Calculated properties

PBE predicts that B1 SrS has a shear modulus (Hill average) of 32.38 GPa, a Young's modulus (Hill average) of 79.50 GPa, an elastic constant C11 of 107.9 GPa, an elastic constant C12 of 19.04 GPa and an elastic constant C44 of 26.16 GPa.
PET-MAD-S 1.6 (machine-learned potential) gives GaAl2PSb2 in Cm, #8 a shear modulus (Hill average) of 34.31 GPa, a Young's modulus (Hill average) of 86.15 GPa, a Poisson's ratio (Hill average) of 0.256, a Vickers hardness (empirical estimate) of 5.180 GPa, a longitudinal speed of sound in a polycrystal of 4.962 km/s and a transverse speed of sound in a polycrystal of 2.843 km/s.
PBEsol gives YTlTe2 in R-3m, #166 a shear modulus (Hill average) of 21.66 GPa, a Young's modulus (Hill average) of 54.07 GPa, an elastic constant C11 of 62.17 GPa, an elastic constant C12 of 16.92 GPa and an elastic constant C13 of 26.12 GPa.
PET-OMAD-S (machine-learned potential) gives L12 HfAl3 a shear modulus (Hill average) of 46.35 GPa, a Young's modulus (Hill average) of 121.3 GPa, an elastic constant C11 of 148.4 GPa, an elastic constant C12 of 84.21 GPa, an elastic constant C44 of 59.32 GPa and a Poisson's ratio (Hill average) of 0.308.
PET-OMAD-S (machine-learned potential) predicts that YAg in R-3m, #166 has a shear modulus (Hill average) of 27.64 GPa, a Young's modulus (Hill average) of 73.00 GPa, an elastic constant C11 of 92.87 GPa, an elastic constant C12 of 55.18 GPa, an elastic constant C44 of 35.74 GPa and a highest zone-centre vibration of the computed cell of 140.8 cm⁻¹.
PET-OMAD-S (machine-learned potential) predicts that perovskite-type YRh3B has a shear modulus (Hill average) of 84.54 GPa, a Young's modulus (Hill average) of 220.5 GPa, an elastic constant C11 of 337.6 GPa, an elastic constant C12 of 112.2 GPa, an elastic constant C44 of 69.63 GPa and a Poisson's ratio (Hill average) of 0.304.
Experimentally, VB2 (P6/mmm) at ambient pressure has a Young's modulus of 510 GPa. PET-OMAD-S (machine-learned potential) predicts that AlB2-type VB2 (P = 5 GPa) has a shear modulus (Hill average) of 240.7 GPa, a Young's modulus (Hill average) of 562.7 GPa, an elastic constant C11 of 657.0 GPa, an elastic constant C12 of 125.2 GPa, an elastic constant C13 of 135.7 GPa and an elastic constant C33 of 468.9 GPa.
MACE-MPA-0 (machine-learned potential) predicts that TiTaNbC3 in I4mm, #107 has a shear modulus (Hill average) of 208.3 GPa, a Young's modulus (Hill average) of 514.4 GPa, an elastic constant C11 of 591.5 GPa, an elastic constant C12 of 235.4 GPa, an elastic constant C13 of 146.3 GPa and an elastic constant C33 of 668.2 GPa.
PET-OMAD-S (machine-learned potential) predicts that La3ZnAg2 in P-3m1, #164 has a shear modulus (Hill average) of 7.11 GPa, a Young's modulus (Hill average) of 20.40 GPa, a highest zone-centre vibration of the computed cell of 111.9 cm⁻¹, an energy of mixing from LaZn and LaAg in the Pm-3m structure of 1.683 meV/atom, a Poisson's ratio (Hill average) of 0.435 and a longitudinal speed of sound in a polycrystal of 2.899 km/s.
Experimentally, BaFCl (P4/nmm) at ambient pressure has a C11 of 71.9 GPa (sound velocities), a C12 of 28.2 GPa (sound velocities) and a C13 of 31.9 GPa (sound velocities). PBEsol gives matlockite-type BaFCl (P = 1.5 GPa) a shear modulus (Hill average) of 21.92 GPa, a Young's modulus (Hill average) of 58.07 GPa, an elastic constant C11 of 85.90 GPa, an elastic constant C12 of 33.67 GPa and an elastic constant C13 of 45.04 GPa.
Experimentally, NaBr (Fm-3m) has a shear modulus of 11.4 GPa, a Young's modulus of 30 GPa (polycrystal, 298 K), a C11 of 40.37 GPa (NaCl type, single crystal, 298 K, adiabatic), a C12 of 9.7 GPa (rock-salt, single crystal, 293 K) and a C44 of 9.96 GPa (cubic, single crystal, 298 K). PBEsol predicts that B1 NaBr has a shear modulus (Hill average) of 12.19 GPa, a Young's modulus (Hill average) of 30.79 GPa, an elastic constant C11 of 45.89 GPa, an elastic constant C12 of 9.48 GPa and an elastic constant C44 of 9.28 GPa.
PET-MAD-S 1.6 (machine-learned potential) gives InScAl2N4 in R-3m a shear modulus (Hill average) of 151.7 GPa, a Young's modulus (Hill average) of 372.1 GPa, an elastic constant C11 of 450.5 GPa, an elastic constant C12 of 133.6 GPa, an elastic constant C13 of 89.50 GPa and an elastic constant C33 of 511.0 GPa.
PET-OMAD-S (machine-learned potential) predicts that AlNbO4 in C2/c, #15 has a shear modulus (Hill average) of 97.28 GPa, a Young's modulus (Hill average) of 254.8 GPa, a Poisson's ratio (Hill average) of 0.310, a longitudinal speed of sound in a polycrystal of 8.084 km/s, a transverse speed of sound in a polycrystal of 4.245 km/s and an elastic Debye temperature of 669.0 K.
Experiment gives BN (cubic, F-43m) a Poisson's ratio of 0.121 (298 K, isotropic aggregate average from single-crystal elastic constants). Experiment gives unstrained BN (cubic, F-43m) a shear modulus of 409 GPa. Experiment gives unstrained BN (hexagonal, P63/mmc) a Young's modulus of 35 GPa (ceramic, hot-pressed, perpendicular direction). rev-vdW-DF2 gives BN in Fmm2, #42 (under biaxial strain of +1% in the (010) plane) a shear modulus (Hill average) of 88.65 GPa, a Young's modulus (Hill average) of 215.0 GPa, an energy relative to the unstrained cell of 5.762 meV/atom, a mean in-plane stress, positive in tension of 10.19 GPa and a Poisson's ratio (Hill average) of 0.212.
MACE-MPA-0 (machine-learned potential) predicts that Zr6HfGeO16 in C2, #5 has a shear modulus (Hill average) of 36.95 GPa, a Young's modulus (Hill average) of 103.6 GPa, a Poisson's ratio (Hill average) of 0.402, a longitudinal speed of sound in a polycrystal of 5.979 km/s, a transverse speed of sound in a polycrystal of 2.423 km/s and an elastic Debye temperature of 360.9 K.
PET-OMat-S (machine-learned potential) gives TaMnCoAl in F-43m, #216 a shear modulus (Hill average) of 125.5 GPa, a Young's modulus (Hill average) of 313.3 GPa, an elastic constant C11 of 379.6 GPa, an elastic constant C12 of 120.4 GPa, an elastic constant C44 of 122.9 GPa and a Poisson's ratio (Hill average) of 0.247.
PET-OMAD-S (machine-learned potential) gives Hf2TiN3 in P-3m1, #164 a shear modulus (Hill average) of 149.3 GPa, a Young's modulus (Hill average) of 372.8 GPa, an elastic constant C11 of 428.3 GPa, an elastic constant C12 of 126.2 GPa, an elastic constant C13 of 181.0 GPa and an elastic constant C33 of 389.1 GPa.
MACE-MPA-0 (machine-learned potential) predicts that RuCo2Si6 in P-3m1, #164 has a shear modulus (Hill average) of 34.55 GPa, a Young's modulus (Hill average) of 97.20 GPa, an elastic constant C11 of 229.8 GPa, an elastic constant C12 of 141.2 GPa, an elastic constant C13 of 142.9 GPa and an elastic constant C33 of 246.9 GPa.
MACE-MPA-0 (machine-learned potential) predicts that YSbO4 in I41/amd has a shear modulus (Hill average) of 46.64 GPa, a Young's modulus (Hill average) of 123.5 GPa, an elastic constant C11 of 189.7 GPa, an elastic constant C12 of 55.32 GPa, an elastic constant C13 of 82.26 GPa and an elastic constant C33 of 253.0 GPa.
SevenNet-l3i5 (machine-learned potential) gives Ga2PSb in P-4m2, #115 a shear modulus (Hill average) of 30.23 GPa, a Young's modulus (Hill average) of 77.18 GPa, an elastic constant C11 of 103.7 GPa, an elastic constant C12 of 31.86 GPa, an elastic constant C13 of 41.96 GPa and an elastic constant C33 of 80.45 GPa.
In the lab, ZrO2 (monoclinic, P21/c) at ambient pressure shows a shear modulus of 97 GPa (polycrystal, extrapolated to zero porosity), a Young's modulus of 250 GPa and a Poisson's ratio of 0.3 (ceramic). In the lab, ZrO2 (phase not stated) at ambient pressure shows a longitudinal speed of sound of 7020 m/s (ceramic, sample density 5.70 g/cm3) and a transverse speed of sound of 3660 m/s (ceramic, sample density 5.70 g/cm3). PBEsol predicts that m-ZrO2 (P = 12 GPa) has a shear modulus (Hill average) of 99.12 GPa, a Young's modulus (Hill average) of 253.3 GPa, a Poisson's ratio (Hill average) of 0.278, a longitudinal speed of sound in a polycrystal of 7.125 km/s and a transverse speed of sound in a polycrystal of 3.953 km/s.
PET-OMAD-S (machine-learned potential) predicts that antifluorite Na2Se in Fm-3m, #225 has a shear modulus (Hill average) of 13.85 GPa, a Young's modulus (Hill average) of 34.69 GPa, an elastic constant C11 of 42.26 GPa, an elastic constant C12 of 13.82 GPa, an elastic constant C44 of 13.62 GPa and a Poisson's ratio (Hill average) of 0.252.
SevenNet-l3i5 (machine-learned potential) predicts that HfZr2NbN4 in I-4m2, #119 has a shear modulus (Hill average) of 108.5 GPa, a Young's modulus (Hill average) of 286.4 GPa, an elastic constant C11 of 486.5 GPa, an elastic constant C12 of 161.7 GPa, an elastic constant C13 of 149.4 GPa and an elastic constant C33 of 488.9 GPa.
As measured, ZnO (P63mc) has a Young's modulus of 123 GPa. As measured, ZnO (wurtzite, P63mc) has a shear modulus of 46.3 GPa (single crystal, 298 K, Hill average from single-crystal constants, ultrasonic pulse). PBE predicts that rocksalt ZnO has a shear modulus (Hill average) of 61.82 GPa, a Young's modulus (Hill average) of 165.2 GPa, an elastic constant C11 of 221.5 GPa, an elastic constant C12 of 140.8 GPa and an elastic constant C44 of 82.31 GPa.
PBEsol predicts that MgZnO2 in P-6m2, #187 (uniaxial strain ∥ [1-100]: -2%) has a shear modulus (Hill average) of 51.11 GPa, a Young's modulus (Hill average) of 137.3 GPa, an energy relative to the unstrained cell of 1.406 meV/atom, a uniaxial stress, positive in tension of -1.768 GPa and a Poisson's ratio (Hill average) of 0.343.
PET-OMat-S (machine-learned potential) gives Hf5C2N3 in C2/m a shear modulus (Hill average) of 161.3 GPa and a Young's modulus (Hill average) of 397.2 GPa.
PET-MAD-S 1.6 (machine-learned potential) predicts that InN in F-43m, #216 has a shear modulus (Hill average) of 52.99 GPa, a Young's modulus (Hill average) of 141.0 GPa, an elastic constant C11 of 174.2 GPa, an elastic constant C12 of 120.6 GPa, an elastic constant C44 of 83.41 GPa and a Poisson's ratio (Hill average) of 0.330.
PBEsol gives BAl2As3 in P3m1, #156 a shear modulus (Hill average) of 46.91 GPa, a Young's modulus (Hill average) of 118.2 GPa, an elastic constant C11 of 142.1 GPa, an elastic constant C12 of 45.75 GPa and an elastic constant C13 of 44.39 GPa.
PET-OMAD-S (machine-learned potential) predicts that TaAl2B6 in R-3m, #166 has a shear modulus (Hill average) of 140.1 GPa, a Young's modulus (Hill average) of 345.2 GPa, a highest zone-centre vibration of the computed cell of 967.0 cm⁻¹, a Poisson's ratio (Hill average) of 0.232, a longitudinal speed of sound in a polycrystal of 7.966 km/s and a transverse speed of sound in a polycrystal of 4.705 km/s.
In the lab, CaWO4 (I41/a) shows a shear modulus of 37.41 GPa (tetragonal, 293 K, Hill average of single-crystal elastic constants), a Young's modulus of 96 GPa, a C11 of 146 GPa (tetragonal, single crystal, 298 K), a C12 of 55.4 GPa (single crystal, 293 K) and a C13 of 39.2 GPa (tetragonal, single crystal, 298 K). PBEsol predicts that tetragonal CaWO4 has a shear modulus (Hill average) of 28.53 GPa, a Young's modulus (Hill average) of 76.65 GPa, an elastic constant C11 of 142.5 GPa, an elastic constant C12 of 70.48 GPa and an elastic constant C13 of 45.91 GPa.
SevenNet-0 (machine-learned potential) predicts that MgHgSeTe in R3m, #160 has a shear modulus (Hill average) of 10.75 GPa, a Young's modulus (Hill average) of 29.44 GPa, an elastic constant C11 of 54.85 GPa, an elastic constant C12 of 30.74 GPa, an elastic constant C13 of 28.02 GPa and an elastic constant C33 of 55.66 GPa.
PET-OMAD-S (machine-learned potential) predicts that InAl3P4 in I-42m, #121 has a shear modulus (Hill average) of 37.88 GPa, a Young's modulus (Hill average) of 97.84 GPa, an elastic constant C11 of 111.5 GPa, an elastic constant C12 of 61.62 GPa, an elastic constant C13 of 61.56 GPa and an elastic constant C33 of 111.2 GPa.